K2SSeSn (space group #11); r2SCAN+rVV10; distance to the convex hull: 86 meV atom⁻¹; atomisation energy per atom: 3.25 eV atom⁻¹; calculated density: 3.11 g/cc; formation enthalpy with spin-orbit coupling: -1.031 eV atom⁻¹
L21-AlNi2Ti; rVV10; net magnetization: 0.00 μB/atom
BiPd15Sc4 (space group #123); DFT-r2SCAN; density of states at the Fermi level: 0.45 per eV per atom
Cr5Ni3PdPt (space group #38); DFT-PBEsol (remark: doubtful); V/N: 11.9 Å3/atom
LuZn2 (space group #74); DFT-r2SCAN; formation enthalpy: -0.42 eV atom⁻¹
MoN3Ta2 (space group #187); PET-OMat-S (machine-learned potential) (remark: without LO-TO splitting); maximum zone-center phonon frequency (no LO-TO splitting): 584 1/cm
Ra4AcIr3O12 (space group C2/m); DFT-r2SCAN; effective hole mass parallel to a: 1.8 m_0; b-axis hole mass mh,b: 3.6 m_0; hole effective mass perpendicular to the ab plane: 29 m_0
Ca2CuFeO4 (space group #65); DFT-r2SCAN; V/N: 12.0 Å3/atom
HfMoN2 (space group #62), (110) surface plane; DFT-r2SCAN; work function: 3.64 eV
Ca2LaPd (space group #62); DFT-r2SCAN; electric field gradient Vzz at Ca: 1.28 ×10²¹ V/m²; (Vxx − Vyy)/Vzz at the Ca site: 0.44; unsigned quadrupole coupling constant (QCC) of Ca: 1.26 MHz; max. NQR freq. (Ca): 0.266 MHz; electric field gradient Vzz at La: -3.48 ×10²¹ V/m²; (Vxx − Vyy)/Vzz at the La site: 0.40
HfAlLaYON glass (13.7 at.% Hf, 9.9 at.% Al, 9.5 at.% La, 8.3 at.% Y, 38.1 at.% O and 20.5 at.% N); DFT-r2SCAN (remark: a learned potential made the glass); εs: 20.102
γ-CuBr (space group F-43m), at 1 GPa; DD-r2SCANH; computed lowest direct bandgap: 1.787 eV [expt.: CuBr (zincblende, F-43m) at ambient pressure: band gap 3.07 eV (4 K, two-photon absorption)]
GdTi0.75Fe0.25O3 (space group Pnma), random alloy; r2SCAN+U; V/N: 11.8 Å3/atom
C18H12N4 (space group #2), -1.5% biaxial strain in the (001) plane; rVV10; E(ε) − E(0): 0.280 meV atom⁻¹; direction-averaged in-plane stress σip (positive for tension): -0.281 GPa
BiO2Rb (space group #57); r2SCAN+rVV10; net magnetization: 0.00 μB/atom
SSe2 (space group #5), temperature: 600, bands: hse06, carriers: electrons, doping: 19; phonons at Γ and the response to a field (r2SCAN+rVV10); static dielectric constant used in AMSET: 8.9; effective energy of the polar optical phonons: 21 meV
C9H6N2OS2 (space group #2); DFT-HSE06; computed VBM–CBM gap: 2.55 eV
monoclinic copper germanium sulfide; DFT-HSE06; computed lowest direct bandgap: 1.243 eV [expt.: band gap 1.65 eV (powder, 295 K, quantum-efficiency edge)]
FeSbTe (space group #14); DFT-r2SCAN; Fe 3d partial density of states at the Fermi level per eV per Fe atom: 0.21; Sb 5s partial density of states at the Fermi level per eV per Sb atom: 0.014; Sb 5p partial density of states at the Fermi level per eV per Sb atom: 0.066; Te 5s partial density of states at the Fermi level per eV per Te atom: 0.010; Te 5p partial density of states at the Fermi level per eV per Te atom: 0.080
GaNi5P (space group #123); HSE12s+SOC; V/N: 11.1 Å3/atom
AsCdOPr (space group #129); HSE06+D3; calculated density: 7.36 g/cc; formation energy with respect to competing phases: -73 meV atom⁻¹
AlCo6Y12 (space group #204); DFT-r2SCAN; maximum atomic magnetic moment μ_max: 1.04 Bohr magnetons; volume magnetization μ0M: 0.03 T; absolute value of the spin polarization at EF: 39 %; lowest energy among non-FM spin configurations, referenced to FM: 15 meV per magnetic atom
zirconium oxide phosphate (space group #64); DFT-r2SCAN; density of states effective mass for electrons: 6.9 m_0; conduction band effective density of states Nc at 300 K: 4.6e+20 cm^-3; energy separation to the next conduction band: 0.00 eV; effective mass of holes: 3.9 m_0; effective hole mass for density of states calculations: 5.9 m_0; effective density of states in the valence band at 300 K: 3.6e+20 cm^-3
Ga3BNP3 (space group Amm2), neutral N vacancy, 48-atom cell, from the pure elements; DFT-HSE06 (remark: doubtful: it includes the strain energy of another functional's geometry); formation energy E_f: 2.41 eV